In experiments on HfIrSi (Pnma), the band gap is 0 eV (C37 (Co2Si type), a metal, no gap). According to DFT (r2SCAN), HfIrSi (Pnma) has a calculated band-gap energy of 0.00 eV.
Experiment gives SnCl2 (Pnma) a band gap of 3.9 eV (300 K, diffuse reflectance). At the HSE06@PBE level, cotunnite-type SnCl2 (Pnma) (started as P21/c) shows a calculated band-gap energy of 3.88 eV.